Calculated properties

r2SCAN+rVV10 predicts that AlZn2SbTe2 (Imm2) has a volume of 28.5 Å³ per atom.

PBE gives Re3P (I-42m) a volume of 14.2 Å³ per atom.

r2SCAN predicts that Ga2Al2Sr (P-3m1) has a volume of 24.0 Å³ per atom.

PBEsol predicts that ZrTiO4 (R-3m) (pressure: 9 GPa) has a volume of 9.6 Å³ per atom.

r2SCAN gives beryllium sulphate (BeSO4) (P3_121) a volume of 10.6 Å³ per atom. In experiments on BeSO4 (I-4), the volume is 11.59 Å³/atom (diffraction).

MEAM (force field) predicts that LiMg (P4/mmm) (1 + 1 superlattice) has a volume of 19.8 Å³ per atom.

r2SCAN gives Rh5Ni2Li7B4 (C2/m) a volume of 11.8 Å³ per atom.

r2SCAN predicts that CuUAsN (P4/nmm) has a volume of 15.4 Å³ per atom.